Calculated properties

* monoclinic W2CuYbO8 (space group P2/c): r2SCAN+U mean atomic volume 12 Å³ per atom; vs lab value: volume = 12.07 Å³/atom (diffraction)
* LaPdO4 (space group P-1): HSE06 hybrid DFT (remark: doubtful: the run may have ended in a false, metastable or unconverged electronic or spin state) electronic DOS in a window of about ±0.2 eV centered on the Fermi energy 0.224 states/eV per atom
* YGe deposited on GaN (000-1): r2SCAN with HSE06 band edges (remark: this method failed its lab check) electron barrier height 0.43 eV, hole barrier height 2.72 eV
* monoclinic Ca6S5Se (space group C2/m), P = 4 GPa: DFT (PBEsol) (remark: without LO-TO splitting) maximum zone-center phonon frequency (no LO-TO splitting) 292 cm⁻¹
* ZnBeSeS (space group R3m): r2SCAN+rVV10 computed bandgap energy 3.2 eV
* monoclinic WZrBaN4 (space group C2/c): r2SCAN meta-GGA mean atomic volume 16 Å³ per atom
* monoclinic AsSeI (space group P2_1/m): rVV10 maximum phonon frequency at Γ (simulation cell) 225.2 cm⁻¹
* SiC (space group Pnnm): DFT (PBEsol) lowest Γ-point phonon frequency excluding acoustic modes (imaginary reported as negative) 190.3 cm⁻¹, lattice thermal conductivity at 300 K, averaged over x, y and z 278.9 W/(m·K), lattice thermal conductivity (κxx + κyy + κzz)/3 at 300 K with one isotope per element 305.8 W/(m·K); vs lab value: SiC (phase not stated): thermal conductivity = 4.9 W/(cm K) (approximate)
* trigonal Nb3SBr4Cl3 (space group P3m1): r2SCAN+rVV10 center-to-center distance between adjacent layers in the bulk 6.18 angstrom, min. interlayer contact length 3.52 angstrom
* tetragonal Ga7PAs6 (space group I-4m2): r2SCAN meta-GGA lowest Γ-point phonon frequency excluding acoustic modes (imaginary reported as negative) 51.21 cm⁻¹
* monoclinic CsLiSeO3·2H2O (space group Cm): r2SCAN meta-GGA Li quadrupolar coupling constant CQ (absolute value) 0.070 MHz, maximum lithium nuclear quadrupole resonance (NQR) frequency 0.036 MHz, Vzz(Se) -34.1 ×10²¹ V/m², (Vxx − Vyy)/Vzz at the Se site 0.02
* orthorhombic IrNiW2 (space group Pmmm): r2SCAN meta-GGA plasma frequency 5.53 eV, RMS Fermi velocity 5.18 ×10⁵ m/s, ρ0λ product 9.54 ×10⁻¹⁶ Ω m², ωp,min 4.97 eV, largest principal plasma frequency 6.50 eV, electrical resistivity times electron mean free path (ρ·λ) for transport along the best axis 7.30 ×10⁻¹⁶ Ω m²
* Li4RaN2 (space group I41/amd): r2SCAN meta-GGA r2SCAN band gap before spin-orbit correction 0.55 eV
* hexagonal Mn12Sc2Si7 (space group P-6): r2SCAN meta-GGA net magnetic moment μ 0.0 μB per atom
* RaVOF4 (space group Fdd2): r2SCAN+U V 3d electron count per atom (filled states) 2.9, occupied V 3d band centre relative to the VBM -3.43 eV, O 2p electron count per atom (filled states) 4.7, occupied O 2p band centre relative to the VBM -3.27 eV, F 2p electron count per atom (filled states) 5.7, occupied F 2p band centre relative to the VBM -4.44 eV
* cubic AlCr4Mo (space group F-43m), -0.75% uniaxial deformation along [110]: HSE06 hybrid DFT electronic DOS in a window of about ±0.2 eV centered on the Fermi energy 0.393 states/eV per atom, ΔE vs. the undeformed cell 0.712 meV/atom, uniaxial stress (+ tensile, − compressive) -2.404 GPa
* monoclinic ordered Mg2SeI1.5Br0.5 (space group Cm): rVV10 enthalpy of formation -1.4 eV atom⁻¹
* monoclinic Rb2H3PO8Se (space group Pc): r2SCAN meta-GGA K/G 2.38, longitudinal sound velocity vL 3.40 km/s, transverse speed of sound 1.76 km/s, Debye velocity 1.97 km/s, Debye temperature θD 240 K, theoretical minimum κL 0.65 W/(m·K)
* trigonal Np2PON (space group P3m1): r2SCAN meta-GGA hull distance 0.0 meV/atom, energy of cohesion 6.12 eV atom⁻¹, mass density 10.53 g/cm^3, E_form (SOC) -2.181 eV atom⁻¹
* trigonal W2Hf3Se9Te (space group P3m1): rVV10 mean atomic volume 24 Å³ per atom
* PtGeO2 (space group P4/nmm): rev-vdW-DF2 electronic DOS in a window of about ±0.2 eV centered on the Fermi energy 0.640 states/eV per atom
* MgBeSn2P4 (space group I-4), C on P's site, in the growth that favours it most: r2SCAN with HSE06 band edges (remark: further charges may be stable) defect formation energy at the valence band maximum (q = +1) 4.05 eV, defect formation energy at the valence band maximum (q = 0) 3.38 eV, defect formation energy at the valence band maximum (q = -1) 3.46 eV
* a-SiO2/mostly crystalline HfO2 interface with a 75/25 W/Y mixed-oxide layer: r2SCAN with HSE06's opening (remark: a learned potential made the glass) computed slab energy gap (Ec − Ev) 3.835 eV
* orthorhombic Ti3CSe (space group Cmcm): r2SCAN meta-GGA electrical resistivity of a square nanowire 8 nm wide at 300 K (r2SCAN, with any SOC correction) 69.7 μΩ cm, τ_Drude (300 K, r2SCAN, SOC-corrected where applicable) 12.9 fs, Ziman resistivity ρe-ph at T = 77 K (r²SCAN plus SOC correction, if any) 6.28 μΩ cm, r2SCAN plasma frequency 2.47 eV, phonon-limited TCR at 300 K (r2SCAN, including any SOC correction) 0.409 % per K, r2SCAN electrical resistivity anisotropy ratio (max/min, including any SOC correction) 1.86
* HfMoO4 (space group C2/m), temperature: 300: r2SCAN+U (remark: without scattering by spins) lattice thermal conductivity along the most conductive direction at 300 K (BTE, r2SCAN+U) 35.45 W/(m·K), average κL at 300 K without isotope scattering (r2SCAN+U, phonon BTE) 24.74 W/(m·K), BTE-calculated LTC along the a axis at 300 K using r2SCAN+U 17.53 W/(m·K), lattice thermal conductivity along the b axis at 300 K (BTE, r2SCAN+U) 20.21 W/(m·K), κL along c at 300 K (r2SCAN+U, phonon BTE) 35.01 W/(m·K)
* Sc3Au (space group Immm): r2SCAN meta-GGA average Au Bader charge -2.58 e
* tetragonal Pd4Ir3Mn5 (space group P4/mmm): r2SCAN meta-GGA mass density 12.38 g/cm^3, ΔE vs. competing phases 189 meV/atom, energy of cohesion 4.77 eV atom⁻¹, DOS at the Fermi level 0.74 per eV per atom
* Cd2ZnTe2Se (space group Cmc21): HSE06 + SOC relaxation-time-normalized electrical conductivity of the undoped crystal parallel to the a axis at 900 K 0.00029 ×10¹⁸ per Ω m s, σbb/τ at zero doping and T = 900 K 0.00027 ×10¹⁸ per Ω m s, intrinsic c-axis conductivity normalised by the relaxation time τ at 900 K 0.00030 ×10¹⁸ per Ω m s
* triclinic ordered Ge0.1875Si0.8125 (space group P1), free holes: r2SCAN + SOC (remark: The undoped crystal's own electrons and holes change the coefficient by 10 μV/K or more up to 10¹⁹ per cm³ at 900 K, and the second set's often at heavier doping and lower temperature too. Those values hang on the gap, and on giving electrons and holes the same relaxation time. r2SCAN usually makes a gap too narrow. HSE06 gives these bands a gap of 1.06 eV) maximum power factor divided by relaxation time at 300 K 13 ×10¹⁰ W/(m K² s), maximum power factor divided by relaxation time at 600 K 35 ×10¹⁰ W/(m K² s), maximum power factor divided by relaxation time at 900 K 58 ×10¹⁰ W/(m K² s)
* tetragonal In8RhLa2 (space group P4/mmm), (001) surface plane, top layer 2 In, then LaIn: r2SCAN meta-GGA work function φ 4.2 eV
* orthorhombic AlWMo (space group Fmm2): MACE-MPA-0 (machine-learned potential) mean atomic volume 15 Å³ per atom
* L10 PdMn, (100) surface plane, top layer half a layer of Mn, then Pd: r2SCAN meta-GGA on-site magnetic moment μ of the outermost Mn atoms 4.33 μB